P42/nmc HfO2(101) on P-3m1 Hf2N2S(0001); r2SCAN+rVV10; work of separation per unit area 2.94 J/m²; d<sub>min</sub> (film–substrate) 2.05 angstrom; dipole-induced potential shift at the interface 0.182 eV
monoclinic C<sub>6</sub>H<sub>2</sub>F<sub>4</sub> (No. 14); r2SCAN+rVV10; formation energy from the elements -0.66 eV/atom
Sm2O2Se (P-3m1), at a temperature of 300 K; r²SCAN; upper cut-off frequency enclosing 50% of the integrated spectral thermal conductivity κ(ω) for 100 nm grains 90 cm^-1; upper cut-off frequency enclosing 90% of the integrated spectral thermal conductivity κ(ω) for 100 nm grains 145 cm^-1
monoclinic NpRb<sub>2</sub>Se<sub>4</sub>Y (No. 10); r2SCAN+rVV10; ΔE<sub>hull</sub> 3 meV/atom; cohesive energy per atom 4.63 eV/atom; calculated density 5.42 g/cm³; E<sub>form</sub> (SOC) -1.868 eV/atom
GaBiS (C2/m); optB88-vdW; theoretical lowest direct bandgap 0.182 eV
NaLiCd2Al2F12 (P312); r2SCAN+U, scaled to measurement; Mn²⁺ luminescence energy from r2SCAN+U 2.49 eV
Rb3SrMg2F9 (P-3m1); r²SCAN; m<sub>e</sub>* 0.49 m_0
monoclinic HfPt<sub>10</sub>Ta (No. 12), -3% biaxial strain in the (001) plane; HSEsol; near-Fermi-level density of states (DOS, window half-width ≈ 0.4 eV) 0.513 states/eV per atom; average in-plane stress (σ<sub>xx</sub> + σ<sub>yy</sub>)/2 (tensile > 0) -10.36 GPa
monoclinic Mo<sub>3</sub>O<sub>14</sub>P<sub>2</sub>Sr (No. 11), at 600 K; r2SCAN+U; median phonon group velocity (heat-carrying modes) 2.5 km s⁻¹; median relaxation time of heat-carrying phonons 1.9 ps
tetragonal AsCu<sub>3</sub>O<sub>4</sub> (No. 121); r²SCAN; net spin moment 0.00 μB/atom
SrSnO<sub>3</sub>/LaScO<sub>3</sub> heterostructure, coherently strained to (001)-oriented Sr<sub>0.5</sub>Pb<sub>0.5</sub>ZrO<sub>3</sub>; a dielectric-dependent hybrid + SOC (remark: this method failed a lab check: barrier for electrons); E<sub>c</sub>(second layer) - E<sub>c</sub>(first layer) 2.661 eV
monoclinic IrLa<sub>8</sub>Zn<sub>2</sub> (No. 12), 193Ir Mössbauer spectrum; r²SCAN; iridium isomer shift referenced to metallic iridium 2.45 mm/s
orthorhombic As<sub>4</sub>Ba<sub>3</sub>In<sub>2</sub> (No. 58); r2SCAN+rVV10 shifted to the HSE06 gap; n<sub>∞</sub> 3.16; high-frequency dielectric constant ε<sub>∞</sub> 9.99; RI at 589 nm 3.56; Δn(λ → ∞) 0.218; Δn at 589 nm 0.334; photon energy hν at the 1 per micron onset of direct absorption 0.99 eV
weberite-type F<sub>7</sub>InMgNa<sub>2</sub>; r²SCAN; formation energy from the elements -3.19 eV/atom
tetragonal GePd<sub>8</sub> (No. 139); r²SCAN; formation energy from the elements -0.17 eV/atom
skutterudite Ru4CeSb12; PBE0; lattice constant a 9.265 angstrom; vs experiment: a = 9.266 Å (X-ray diffraction)
tetragonal Ge<sub>2</sub>Ir<sub>2</sub>Sm (No. 129); r²SCAN; real part of the dielectric constant at a wavelength of 633 nm 0.05; imaginary part of the relative permittivity at 633 nm 16
CuFe2Cl8 (C2/m); r2SCAN+U+rVV10; density of states effective mass for electrons 10 m_0; 300 K effective density of conduction-band states N<sub>C</sub> 8e+20 cm⁻³; splitting between the lowest CB and the next like-spin CB 1.28 eV; hole effective mass 10 m_0; hole DOS effective mass 9.1 m_0; valence-band effective DOS at 300 K 6.9e+20 cm⁻³
monoclinic Ba<sub>2</sub>Cl<sub>3</sub>S<sub>3</sub>SrTl<sub>3</sub> (No. 8); r2SCAN+rVV10; calculated density 5.059 g/cm³; mean nearest-neighbour distance 2.992 angstrom; lattice constant a 7.632 angstrom; length of lattice vector b 13.21 angstrom; c lattice constant 8.084 angstrom; lattice parameter β (conventional cell) 108.4 °
trigonal CrIrO<sub>6</sub>Y (No. 163); r2SCAN+U; density of states effective mass for electrons 5.6 m_0; 300 K effective density of conduction-band states N<sub>C</sub> 3.4e+20 cm⁻³; splitting between the lowest CB and the next like-spin CB 0.17 eV; hole effective mass 3.3 m_0; hole DOS effective mass 4.4 m_0; valence-band effective DOS at 300 K 2.3e+20 cm⁻³
PdPt2Zn8 (Immm); r²SCAN; modulus of rigidity (G) 32.2 GPa; Young's modulus of elasticity 89.3 GPa; Poisson coefficient 0.39; calculated density 10.6 g/cm³; inverse volume compressibility 129 GPa; elastic anisotropy (universal index) 2.9
tetragonal Be<sub>2</sub>K<sub>2</sub>Na<sub>4</sub>O<sub>5</sub> (No. 136), valence-band holes; r2SCAN + SOC (remark: The holes are so heavy that they may hop rather than move in bands, which the calculation assumes); thermopower at 900 K for a doping level of 1e+18 cm⁻³ 823 μV K⁻¹; thermopower at 900 K for a doping level of 1e+19 cm⁻³ 625 μV K⁻¹; thermopower at 900 K for a doping level of 1e+20 cm⁻³ 426 μV K⁻¹; thermopower at 900 K for a doping level of 1e+21 cm⁻³ 222 μV K⁻¹
Ba2CuSi2O7 (C2/c); r2SCAN shifted to the HSE06 gap; photon energy hν at the 1 per micron onset of direct absorption 3.97 eV; theoretical onset energy in excess of the band gap E<sub>g</sub> 0.05 eV; photon energy hν at the 10 per micron onset of direct absorption 4.03 eV; linear absorption coefficient (direct transitions, 589 nm) 0.00 per μm; ideal solar conversion efficiency of a 0.5 micron thick PV cell without phonon-assisted absorption 0.0 %
hexagonal Al<sub>3</sub>C<sub>5</sub>Zr<sub>3</sub> (No. 194); r²SCAN; K<sub>0</sub> 206 GPa; vs experiment: bulk modulus 202 GPa (ceramic)
monoclinic C<sub>10</sub>H<sub>12</sub>N<sub>2</sub>O<sub>4</sub>Zn (No. 13); r2SCAN+rVV10; theoretical electronic band gap 3.68 eV
AuCu4 (I4/m); EAM (force field); K<sub>0</sub> 200 GPa
Al6C3N2 (R-3m), (10-11) surface, ending in Al over N; r²SCAN; scalar surface stress ½ Tr f (positive if tensile) 0.4 N/m
MgCd4O5 (I-4), (110) surface, ending in half a plane of O over Cd and O; r²SCAN; surface energy 1.24 J/m²
VW2Mo5 (I4/mmm); r²SCAN; mean interband ε″ (800–2500 nm) 27
YPd5Ga7 (Imm2); r²SCAN; real part of the dielectric constant at a wavelength of 633 nm -4.8; imaginary part of the relative permittivity at 633 nm 17
monoclinic Ca<sub>2</sub>La<sub>3</sub>N<sub>4</sub> (No. 12); r²SCAN; electric field gradient (EFG) V<sub>zz</sub> at calcium nuclei -2.65 ×10²¹ V/m²; electric field gradient asymmetry η at the calcium nucleus 0.57; magnitude of C<sub>Q</sub>(Ca) 2.61 MHz; maximum calcium nuclear quadrupole resonance (NQR) frequency 0.541 MHz
monoclinic Ca<sub>2</sub>CoNbO<sub>6</sub> (No. 14), at 300 K; r2SCAN+U; upper cut-off frequency enclosing 50% of the integrated spectral thermal conductivity κ(ω) for 100 nm grains 100 cm^-1; upper cut-off frequency enclosing 90% of the integrated spectral thermal conductivity κ(ω) for 100 nm grains 313 cm^-1